Simulation summary

zircon-type ScVO₄ was studied in r²SCAN, where its mean atomic volume equals 12 Å³ per atom. When ScVO4 (I41/amd) is measured, the volume is 11.72 Å³/atom (diffraction). Within r2SCAN+U, HgNiPuO₆ [C2/c] is found to have a Ni spin moment magnitude (with SOC) of 1.01 μ_B and a Pu spin moment magnitude (with SOC) of 1.02 μ_B. A (130) slab of ZrRhCu [Cmcm] was studied in r²SCAN, where its workfunction equals 4.0 eV. Within HSE06, AgTe₃I [Pmna] is found to have a calculated energy band gap of 1.6 eV. Within r²SCAN, K₂NaNpF₆ [P2₁/c] is found to have an energy above hull (E_hull) of 55 meV per atom, a cohesive energy Ec of 4.64 eV per atom, a density of 4.31 g/cm³ and a SOC-corrected formation energy of -3.368 eV per atom. Within r²SCAN, NbRhAuZn [P4mm] is found to have a 3d-projected electron count per Zn site in the occupied bands of 10 and an EF-referenced center of mass of the occupied Zn 3d partial DOS of -7.45 eV. ZrMnP [Pnma] was studied in r²SCAN, where its local magnetic moment on Zr equals -0.22 μ_B, its local magnetic moment on Mn equals 2.49 μ_B and its local magnetic moment on P equals -0.03 μ_B. Ba₃Au₂Zn₂As₄ [P3̄m1] was studied in SevenNet-l3i5 (machine-learned potential), where its Voigt–Reuss–Hill shear modulus equals 21.31 GPa, its VRH Young's modulus equals 55.90 GPa, its single-crystal elastic constant C11 equals 89.22 GPa, its single-crystal elastic constant C12 equals 42.57 GPa, its single-crystal elastic constant C13 equals 30.18 GPa and its single-crystal elastic constant C33 equals 68.16 GPa. Hf₃ZrNi₂ [Fmm2] was studied in r²SCAN, where its DOS at EF with SOC equals 0.72 per eV per atom and its E_coh with spin-orbit coupling equals 5.79 eV per atom. Within r²SCAN, Ba₃SrMg₂P₄ [Cm] is found to have an average electron effective mass of 0.42 m_e. A (100) slab of Hf₂Nb₃C₂N₃ [C2/m] (film thickness 18.4 Å) was studied in r2SCAN+SOC, where its average DOS within approximately ±0.2 eV of the Fermi level equals 0.395 states/eV per atom. Ca₃MgAs₂N₆ [P1] was studied in PET-OMat-S (machine-learned potential), where its heat of formation equals -0.6 eV per atom.